compound, symmetry, system, measured, theory, remark, volume [Å³ per atom]
orthorhombic ordered Al0.75Ga0.25P0.5As0.5, #38, under uniaxial strain of +0.8% in the [100] direction, -, r2SCAN+D3(BJ), -, 21.4
monoclinic AgNa2S6Tl3, #12, +0.75% (001) biaxial strain, -, SCAN+rVV10, -, 21.4
tetragonal InMgPt2, #123, -, -, r²SCAN, -, 16.5
BaEuCu2Se2F2, P4mm, -2% biaxial strain in the (001) plane, -, PET-OMat-S (machine-learned potential), -, 19.2
K4HfS4, P-1, -, -, r2SCAN+rVV10, -, 31.5
Cd2HfZrN4, Imma, Imma order with 62% unlike pairs, -, r²SCAN, -, 12.6
rhombohedral Ba2La2O12W2Zn, #148, -, -, HSE06, -, 13.6
orthorhombic Li2O3Zr, #65, -, -, r²SCAN, doubtful: the cell isn't fully relaxed, 10.7
InOCl, Pmmn, -, -, r2SCAN+rVV10, -, 19.4
monoclinic O6Se2Ti, #14, -, volume 13.75 Å³/atom (diffraction), r²SCAN, -, 14.1
hexagonal HfNi7, #187, -, -, MACE-MPA-0 (machine-learned potential), -, 11.9
monoclinic ordered Hf0.5Ti0.5Te2, #10, P = 3 GPa, -, rVV10, -, 27.5
tetragonal GdNaO2, #141, -, volume 14.28 Å³/atom (diffraction), r²SCAN, -, 14.2
hexagonal GePdTi, #187, -, "GePdTi (P-62m): volume 15.52 Å³/atom (293 K, diffraction)", LDA, -, 14.7
tetragonal BaGe2PtZn, #119, -, -, PBEsol, -, 20.7
hexagonal Co3Cu2La, #191, -, -, r²SCAN, -, 14.9
Cu2FeTi3(PO4)6, P1, -, -, r2SCAN+U, -, 12.3
cubic Ga5Lu3O12, #230, -, -, HSE06, -, 11.3
La6IrBr11, C2/m, -, -, r2SCAN+rVV10, -, 31.4
hexagonal Cu2MgSr, #194, -, -, SG4, -, 22.5
cubic HgPdSr2, #225, -, -, r2SCAN+rVV10, -, 27.6
YSc2Ag4Si4, Immm, -, -, r²SCAN, -, 18.0
NpPu2F11, Ibam, -, -, r2SCAN+U, -, 17.4
orthorhombic InY2, #63, -, InY2 (P63/mmc): volume 28.26 Å³/atom (diffraction), r²SCAN, -, 28.8